ordered CuI₀.₂₅Cl₀.₇₅ (P4̄3m)
functional: PBEsol
calculated band gap: 0.61 eV

rutile germanium dioxide (P4₂/mnm), +1% equibiaxial strain in (001)
functional: PBEsol
transverse speed of sound in a polycrystal: 4.604 km/s
elastic Debye temperature: 717.5 K
observed: unstrained GeO2 (rutile, P42/mnm): transverse speed of sound 4.9 km/s (298 K); unstrained GeO2 (tetragonal, P42/mnm): Debye temperature 870 K

ordered CuBr₀.₇₅Cl₀.₂₅ (P4̄3m)
functional: PBEsol
formation energy: -0.35 eV per atom

PON (P-1)
functional: r²SCAN+rVV10
volume: 14.7 Å³ per atom

LiAlS4 (P21/c)
functional: LDA
depth of absorption at 30.4 nm by TDDFT: 311.8 nm
depth of absorption at 58.4 nm by TDDFT: 17.8 nm
reflectance at 30.4 nm by TDDFT: 0.28 %
reflectance at 58.4 nm by TDDFT: 14.1 %
depth of absorption at 30.4 nm over that at 58.4 nm: 17.6

K₃Au₃Bi₂ (Cmce)
functional: HSE06
calculated band gap: 1.29 eV

aluminum (Al), +1% [001] uniaxial strain
functional: r²SCAN
volume: 16.0 Å³ per atom
observed: unstrained Al (Fm-3m): volume 16.41 Å³/atom (diffraction)

NaCl-type tin antimonide
functional: PET-OMat-S (machine-learned potential)
volume: 29.5 Å³ per atom
observed: volume 28.79 Å³/atom (diffraction)